DFT results

Crystal  Symmetry  Functional  Cell volume per atom [Å^3/atom]  observed
Rb2BaH4  I-42d  r2SCAN+rVV10  20.9  -
Ga2SnAs2  Imm2  DFT (r2SCAN)  25.1  -
ReIrAs4  P21212  DFT (r2SCAN)  17.4  -
Zr2CAs  R-3m  DFT (r2SCAN)  16.5  -
CeScAs  I4/mmm  DFT (r2SCAN)  24.5  -
InAlN2  R-3m  DFT (LDA)  10.1  -
CsPdTlAs2  Cmcm  r2SCAN+rVV10  29.1  -
calcite (CaCO3)  -  PET-OMAD-S (machine-learned potential)  12.1  volume 12.25 Å³/atom (295 K, diffraction)
InAl2AsSb2  I-4m2  PET-OMAD-S+D3(BJ) (machine-learned potential)  27.6  -
VMgAs  Fmm2  DFT (PBEsol)  16.7  -
S3O4Cl4  P1  rev-vdW-DF2  23.6  -
Li2Ni3F12  Cmm2  DFT (r2SCAN)  10.4  -
ZnAl2Te4  Cmc21  DFT (r2SCAN)  31.1  -
YbCu2  Imma  DFT (r2SCAN)  17.4  volume 18.22 Å³/atom (diffraction)
LiZn2InS4  I-42m  hybrid DFT (HSE06)  21.2  -
NaHfZrTe3  R3m  DFT (PBEsol)  25.3  -